Reported measurements

La4MnS6O (P63mc, Z = 2, 153 K, X-ray diffraction) | experimental | unit cell volume 530.8 Å³, or 22.12 Å³ per atom
TbRu2Ge2 (CeAl2Ga2 type, I4/mmm, 10 atoms per cell) | experimental | unit cell volume 176 Å³, or 17.60 Å³ per atom
AlH3O3 (P21/c, Z = 8, diffraction) | experimental | unit cell volume 413.7 Å³, or 7.39 Å³ per atom
Cs2SiF6 (Fm-3m, Z = 4, 298 K, powder X-ray diffractometer) | experimental | unit cell volume 709.5 Å³, or 19.71 Å³ per atom
CaCu3Ti4O12 (body-centred cubic CCTO structure, Im-3, Z = 2, ceramic, XRD) | experimental | unit cell volume 404.1 Å³, or 10.10 Å³ per atom
W (α, bcc, Im-3m, 2 atoms per cell) | experimental | unit cell volume 31.67 Å³, or 15.84 Å³ per atom
CeMn2Ge2 (ThCr2Si2-type tetragonal, I4/mmm, Z = 2, 4 K, neutron powder diffraction) | experimental | unit cell volume 184.2 Å³, or 18.42 Å³ per atom
AgO (F-43m, Z = 4, diffraction) | experimental | unit cell volume 111.7 Å³, or 13.96 Å³ per atom
PrGa2 (P6/mmm, 3 atoms per cell, diffraction) | experimental | unit cell volume 67.99 Å³, or 22.66 Å³ per atom
BN (zincblende, F-43m, 8 atoms per cell) | experimental | unit cell volume 47.1 Å³, or 5.89 Å³ per atom
Cu2Se (cubic, Fm-3m, Z = 4) | experimental | unit cell volume 200.4 Å³, or 16.70 Å³ per atom
CrCoPt2 (P4/mmm, Z = 1, diffraction) | experimental | unit cell volume 54.63 Å³, or 13.66 Å³ per atom
Gd2Mo4O15 (P-1, 63 atoms per cell, 296 K, diffraction) | experimental | unit cell volume 950.8 Å³, or 15.09 Å³ per atom
Na2EuCO3F3 (Pbca, 80 atoms per cell, diffraction) | experimental | unit cell volume 1001 Å³, or 12.52 Å³ per atom
BaTiSi3O9 (benitoite, P-6c2, Z = 2) | experimental | unit cell volume 372.8 Å³, or 13.31 Å³ per atom
Ba2Ni3F10 (C2/m, 60 atoms per cell, diffraction) | experimental | unit cell volume 801.5 Å³, or 13.36 Å³ per atom